First-principles data

crystal  symmetry  system  functional  remark  result  experimental value
LuTaO4  I-4m2  -  PBEsol  -  lowest optical phonon at the zone centre (negative if imaginary) 30.01 cm⁻¹; mean electronic relative permittivity 4.518; long-wavelength refractive index (mean over directions) 2.126; birefringence (extraordinary less ordinary index) -0.096  LuTaO4 (M'-type fergusonite, P2/a, P2/c): electronic permittivity 4.18 (ceramic, 300 K, infrared reflectivity fit)
ordered Rb0.5K2.5P  P3m1  -0.75% biaxial strain in the (0001) plane  r2SCAN  -  lowest optical phonon at the zone centre (negative if imaginary) 52.24 cm⁻¹  -
TiGeSi2O8  Immm  +1.6% biaxial strain in the (001) plane  PBEsol  -  lowest optical phonon at the zone centre (negative if imaginary) 115.1 cm⁻¹; mean electronic relative permittivity 4.901; long-wavelength refractive index (mean over directions) 2.214  -
LaLuCo2Si2  Imma  -  PBEsol  -  lowest optical phonon at the zone centre (negative if imaginary) 89.58 cm⁻¹  -
LiZnPO4  I-4  -  r2SCAN  -  lowest optical phonon at the zone centre (negative if imaginary) 172.7 cm⁻¹; mean electronic relative permittivity 2.594; long-wavelength refractive index (mean over directions) 1.611; birefringence (extraordinary less ordinary index) 0.017  -
TiHg  P4/nmm  -  AM05  -  lowest optical phonon at the zone centre (negative if imaginary) 40.73 cm⁻¹  -
Hf2TiSe3Te3  P3m1  at 1.5 GPa  rVV10  -  lowest optical phonon at the zone centre (negative if imaginary) 22.43 cm⁻¹  -
NiCuTe  F-43m  -  LDA  -  lowest optical phonon at the zone centre (negative if imaginary) 130.4 cm⁻¹  -
Co2Fe3  C2/m  -1.2% biaxial strain in the (001) plane  PBEsol  -  lowest optical phonon at the zone centre (negative if imaginary) 155.4 cm⁻¹  -
Mg2CdZnSe4  Amm2  -  r2SCAN  -  lowest optical phonon at the zone centre (negative if imaginary) 39.91 cm⁻¹; mean lattice thermal conductivity at 300 K 7.376 W/(m K); mean lattice thermal conductivity at 300 K with a single isotope of each element 7.689 W/(m K)  -
LaAgZnAs2  P3m1  -  r2SCAN  -  lowest optical phonon at the zone centre (negative if imaginary) 55.48 cm⁻¹; mean lattice thermal conductivity at 300 K 1.621 W/(m K); lattice thermal conductivity across the c axis at 300 K 1.934 W/(m K); mean lattice thermal conductivity at 300 K with a single isotope of each element 1.625 W/(m K)  -
LuZnPO  R-3m  -  PBEsol  -  lowest optical phonon at the zone centre (negative if imaginary) 79.76 cm⁻¹  -
Ti2WC2  P4/mbm  -  r2SCAN  -  lowest optical phonon at the zone centre (negative if imaginary) -89.12 cm⁻¹  -
Fr2NbOF5  I4mm  -1.5% uniaxial strain along [100]  PBEsol  -  lowest optical phonon at the zone centre (negative if imaginary) 15.72 cm⁻¹; mean electronic relative permittivity 2.358; long-wavelength refractive index (mean over directions) 1.536  -
PbSn2S2Se  Cmc21  -  PET-MAD-S 1.6 (machine-learned potential)  -  lowest optical phonon at the zone centre (negative if imaginary) 18.12 cm⁻¹  -
BaPdH6  R-3m  on the lattice of SrPdH6  PBEsol+SOC  -  lowest optical phonon at the zone centre (negative if imaginary) 110.9 cm⁻¹  -
Fe2BiSbO8  Immm  +0.8% uniaxial strain along [100]  SevenNet-0 (machine-learned potential)  -  lowest optical phonon at the zone centre (negative if imaginary) 68.36 cm⁻¹  -
WGe5C6  C222  on the lattice of WSi5C6  r2SCAN  -  lowest optical phonon at the zone centre (negative if imaginary) 131.2 cm⁻¹  -
TiAu4  I4/m  -  HSE06  -  lowest optical phonon at the zone centre (negative if imaginary) 68.17 cm⁻¹  -
Ga5N2As3  R3m  -  r2SCAN  -  lowest optical phonon at the zone centre (negative if imaginary) 48.81 cm⁻¹  -
Ti7Sn  I4/mmm  -  MACE-MPA-0 (machine-learned potential)  -  lowest optical phonon at the zone centre (negative if imaginary) 45.45 cm⁻¹  -
LiSe  Cmce  -  r2SCAN  doubtful: it relaxed to a cell whose proportions differ from the given one's by over 8%  lowest optical phonon at the zone centre (negative if imaginary) -59.29 cm⁻¹; mean electronic relative permittivity 6.040; long-wavelength refractive index (mean over directions) 2.458  -
MnPd2In  Fm-3m  -1.5% biaxial strain in the (001) plane  PBEsol  -  lowest optical phonon at the zone centre (negative if imaginary) 112.0 cm⁻¹  -
BaSr4O5  C2/m  -  PBEsol  -  lowest optical phonon at the zone centre (negative if imaginary) 78.13 cm⁻¹; mean electronic relative permittivity 3.987; mean lattice thermal conductivity at 300 K 4.001 W/(m K); mean lattice thermal conductivity at 300 K with a single isotope of each element 4.006 W/(m K); long-wavelength refractive index (mean over directions) 1.997  -
YLiO2  R-3m  -  MACE-MPA-0 (machine-learned potential)  -  lowest optical phonon at the zone centre (negative if imaginary) 144.9 cm⁻¹  -
Ga2AlBSb4  R3m  -  PBEsol  -  lowest optical phonon at the zone centre (negative if imaginary) 38.51 cm⁻¹  -
TiMo2AlN4  P3m1  -  PET-OMAD-S (machine-learned potential)  -  lowest optical phonon at the zone centre (negative if imaginary) 77.41 cm⁻¹  -
TiSe2Br2  C2/m  on the lattice of ZrSe2Br2  HSE06+D3  -  lowest optical phonon at the zone centre (negative if imaginary) 48.93 cm⁻¹  -
MoNi5  P-62m  -  PET-OMat-S (machine-learned potential)  -  lowest optical phonon at the zone centre (negative if imaginary) 148.4 cm⁻¹  -
InAl3P2As2  Amm2  +2.4% uniaxial strain along [100]  r2SCAN  -  lowest optical phonon at the zone centre (negative if imaginary) 60.14 cm⁻¹; mean lattice thermal conductivity at 300 K 28.25 W/(m K); mean lattice thermal conductivity at 300 K with a single isotope of each element 28.30 W/(m K)  -
PtPdIn  C2/m  -  r2SCAN  -  lowest optical phonon at the zone centre (negative if imaginary) 69.15 cm⁻¹  -
Pb2Fe2OS2F2  I4/mmm  on the lattice of Ba2Fe2OS2F2  PBEsol  -  lowest optical phonon at the zone centre (negative if imaginary) -70.27 cm⁻¹  -